Calculated properties

According to HSE06 with spin–orbit coupling, electrons in Ba3Lu4O9 in R32 has a Seebeck coefficient at 300 K (doping 1e+18 per cm³) of -435 μV/K, a Seebeck coefficient at 300 K (doping 1e+19 per cm³) of -246 μV/K, a Seebeck coefficient at 300 K (doping 1e+20 per cm³) of -121 μV/K and a Seebeck coefficient at 300 K (doping 1e+21 per cm³) of -88 μV/K. At the HSE06 with spin–orbit coupling level, Mg3Nb6O11 in P-3m1, trigonal shows a undoped Seebeck coefficient with scattering by density of states (600 K) of -284 μV/K and a undoped Seebeck coefficient with scattering by density of states (900 K) of -289 μV/K. According to r²SCAN+U shifted to the HSE06 gap, BaNi2Sc8O15 in Cmc2_1, orthorhombic has a refractive index at 589 nm (along a) of 2.02, a refractive index at 589 nm (along b) of 2.04 and a refractive index at 589 nm (along c) of 2.02. According to DFT-PBEsol, BaSrZnSb2 in Cmc2_1, orthorhombic has a shear modulus (Hill average) of 20.06 GPa, a Young's modulus (Hill average) of 50.64 GPa, a Poisson's ratio (Hill average) of 0.262, a longitudinal speed of sound in a polycrystal of 3.385 km/s and a transverse speed of sound in a polycrystal of 1.922 km/s. According to MACE-MPA-0 (a learned potential that was trained on PBE), at its own relaxed structure and not DFT's, α-WCl6 has an energy of formation of -0.85 eV per atom. Measurements on it find a formation enthalpy of -602.5 kJ/mol (298 K). At the DFT-r2SCAN level, Ba2CaCu3F14 in C2/c, monoclinic shows a quadrupole coupling size (Ca) of 2.24 MHz and a highest NQR line (Ca) of 0.441 MHz. According to an estimate of the branch point (r²SCAN+rVV10), BaCdS2 in Pnma has a height of the branch point above the valence-band top of 1.35 eV. According to r²SCAN+rVV10, ε-GaSe has an energy above hull of 0.0 meV/atom, a cohesive energy of 3.54 eV/atom and a density of 5.04 g/cm³. Experiment gives GaSe (hexagonal, layered) a density of 5.03 g/cm³. At the DFT-r2SCAN level, Ru2GaSn in Fm-3m, cubic shows a colour CIELAB (L*) of 74, a colour CIELAB (a*) of -8, a colour CIELAB (b*) of 2 and a colour CIELAB (C*) of 9. At the r²SCAN with spin–orbit coupling level, conduction electrons in CaMg5Bi4 in P-3m1, trigonal (remark: The undoped crystal's own electrons and holes change the coefficient by 10 μV/K or more up to 10¹⁹ per cm³ at 300 K, up to 10²⁰ at 600 K and up to 10²⁰ at 900 K, and the second set's often at heavier doping and lower temperature too. Those values hang on the gap, and on giving electrons and holes the same relaxation time. r2SCAN usually makes a gap too narrow. HSE06 gives these bands no gap) shows a highest power factor over relaxation time (300 K) of 15 ×10¹⁰ W/(m K² s), a highest power factor over relaxation time (600 K) of 28 ×10¹⁰ W/(m K² s) and a highest power factor over relaxation time (900 K) of 39 ×10¹⁰ W/(m K² s). According to mBJ, Li2ZnGeTe2Se2 in P1 has a computed smallest direct gap of 2.090 eV. At the DFT-r2SCAN level, Zr6ZnGa in Pm-3, cubic shows a states at the Fermi level of 0.38 per eV per atom. At the DFT-PBEsol level, In2Al5N4As3 in Cm, monoclinic (lattice fixed to that of In2Ga5N4As3) (remark: without LO-TO splitting) shows a top optical phonon of 663 cm⁻¹. At the DFT-r2SCAN level, SrRh2B2 in Fddd, orthorhombic shows a volume of 15.1 Å³ per atom. As measured, SrRh2B2 (Fddd) has a volume of 15.02 Å³/atom (diffraction). At the DFT-HSE06 level, Co4P4Se3S in R3, rhombohedral (biaxially strained by +3% in the (11-20) plane) shows a volume of 14.7 Å³ per atom. At the PBE+D3 level, Sr3Cu2Sc2O5S2 in I4/mmm, tetragonal shows a volume of 15.1 Å³ per atom. Experimentally, it has a volume of 15.42 Å³/atom (diffraction). At the rVV10 level, Pd3V2S8 in P-3m1, trigonal shows a volume of 23.0 Å³ per atom. At the r²SCAN with hybrid band edges level, a film of Al0.9B0.1O1.5 on 4H-SiC (remark: a learned potential made the glass; this method failed a lab check: barrier for electrons) shows an electron barrier of 1.198 eV. According to AMSET without the carriers' screening of phonons (r²SCAN's bands fitted to HSE06's, with spin-orbit coupling), sulvanite-type Cu3VTe4 in P-43m, cubic has a share of polar phonons in the pure crystal's scattering of electrons at 600 K of 92 %, a ratio of the best axis's peak power factor with electrons at 600 K by AMSET to the worst axis's at that doping of 1.0, a peak power factor with electrons at 600 K by AMSET along the best axis of 56.0 μW/(cm K²), a conductivity with 10¹⁹ electrons per cm³ at 600 K by AMSET of 37 S/cm and a mobility with 10¹⁹ electrons per cm³ at 600 K by AMSET of 23 cm²/(V s). According to DFT-r2SCAN, In2Ga2BAs5 in I-4m2, tetragonal has a computed smallest direct gap of 0.174 eV. At the DFT-r2SCAN level, Ti2MnPt in P4/mmm, tetragonal shows an energy of formation of -0.61 eV per atom. According to DFT-r2SCAN, Y2MgSn2 in Immm, orthorhombic has a states at Fermi level with spin-orbit coupling of 0.53 per eV per atom. According to DFT-r2SCAN, Sc4PS3 in Pm-3m, cubic has a volume of 17.9 Å³ per atom. At the DFT-r2SCAN level, SrIrAs in P213 shows a unscreened plasma energy of free electrons of 2.56 eV, a lowest plasmon of 13.45 eV, a sunlight absorbed by an opaque piece of 51 %, a daylight through a 10 nm film of 24 % and a mean interband ε2 from 800 to 2500 nm of 22. According to PBEsol+D3(BJ), Rb2HOBr in P2_1/m, monoclinic (uniaxially strained by -0.5% along [001]) has a computed smallest direct gap of 3.396 eV. According to r²SCAN+rVV10, ScZrSb2 in I41/amd has a volume of 24.8 Å³ per atom. At the r²SCAN+rVV10 with HSE06 band edges level, SrHCl(001) grown on TiO2(100) (P4_2/mnm), fit 2 shows a valence offset (film less substrate) of 1.40 eV and a conduction offset (film less substrate) of 3.06 eV. According to r²SCAN+U, CoIrO3 in P-421m has a largest atomic moment of 2.44 μB, a magnetisation of 0.00 T, a size of the spin polarisation at Fermi level of 0.00 % and a lead of parallel spins over the best other order of -102 meV per magnetic atom. According to DFT-HSE06, C18H15Cl3N2Zn in P-1, triclinic has a computed band gap of 3.20 eV. At the DFT-r2SCAN level, Hf2AlSn3 in Amm2, orthorhombic shows a mean Bader basin volume (Hf) of 16.7 Å³, a mean Bader basin volume (Al) of 16.1 Å³ and a mean Bader basin volume (Sn) of 26.2 Å³. According to DFT-HSE06, Si3Ge2C in Imm2 has a density of states within about 0.4 eV of the Fermi level of 0.040 states/eV per atom and an energy of mixing from Si5C and Ge5C in the Imm2 structure of -40.80 meV/atom. According to DFT-r2SCAN, the (In_S + S_In) defect complex in In2S3 in R-3c, rhombohedral (charge: 0) (remark: ends as another defect, in which an exchanged atom lies far from the site that it was given) has an energy to exchange two nearby atoms of 3.58 eV.